## CaLaB12 (Fm-3m)
r2SCAN results
elastic constant (C11): 472 GPa
elastic constant (C12): 17.4 GPa
elastic constant (C44): 72.9 GPa

## Tb3Ni13B2 (P6/mmm)
r2SCAN results
volume: 12.5 Å³ per atom
experimental value: volume = 12.86 Å³/atom (diffraction)

## K2MoO3S (C2/m)
r2SCAN results
distance to the next valence band: 0.22 eV

## Ca4ScPd5 intermetallic (P4/mmm)
r2SCAN results
shear modulus: 26.5 GPa
Young's modulus: 70.3 GPa
Poisson ratio: 0.33
density: 5.90 g/cm³
hydrostatic bulk modulus: 68.2 GPa
universal anisotropy index: 0.16

## LaCu2Ga3 intermetallic (P6/mmm)
r2SCAN results
quadrupole coupling size (Cu): 4.13 MHz
highest NQR line (Cu): 2.07 MHz
field gradient Vzz (Ga): -3.78 ×10²¹ V/m²
field gradient's asymmetry (Ga): 0.93
quadrupole coupling size (Ga): 15.6 MHz
highest NQR line (Ga): 8.89 MHz

## La2PtCu2 intermetallic (C2/m)
r2SCAN results
plasma frequency: 2.90 eV
rms Fermi velocity: 3.52 ×10⁵ m/s
resistivity times mean free path: 22.3 ×10⁻¹⁶ Ω m²
lowest plasma frequency: 2.61 eV
highest plasma frequency: 3.28 eV
resistivity times mean free path along best axis: 17.8 ×10⁻¹⁶ Ω m²

## Rb2PtCl6 (rubidium chloroplatinate) (Fm-3m), n-type carriers
r2SCAN + SOC results
highest power factor over relaxation time (300 K): 10 ×10¹⁰ W/(m K² s)
highest power factor over relaxation time (600 K): 24 ×10¹⁰ W/(m K² s)
highest power factor over relaxation time (900 K): 34 ×10¹⁰ W/(m K² s)

## yttrium boride (YB) (Pnma)
r2SCAN results
electrons per atom (filled shells, Y 4d): 1.9
band centre from the Fermi level (filled shells, Y 4d): -1.88 eV
electrons per atom (filled shells, B 2p): 2.6
band centre from the Fermi level (filled shells, B 2p): -3.26 eV

## sodium platinum germanide (NaPt5Ge2) (Immm)
r2SCAN results
mean Bader basin volume (Na): 8.9 Å³
mean Bader basin volume (Pt): 20.1 Å³
mean Bader basin volume (Ge): 13.4 Å³

## C10H12N2O4 (P-1)
r2SCAN+D4 results
theoretical band gap: 4.51 eV

## indium tin oxide (In3SnO6) (R-3)
isotropic Eliashberg theory in r2SCAN results
superconducting temperature by isotropic Eliashberg theory: 0.0 K

## EuGeN2 (I-42d)
HSE06 results
theoretical band gap: 2.26 eV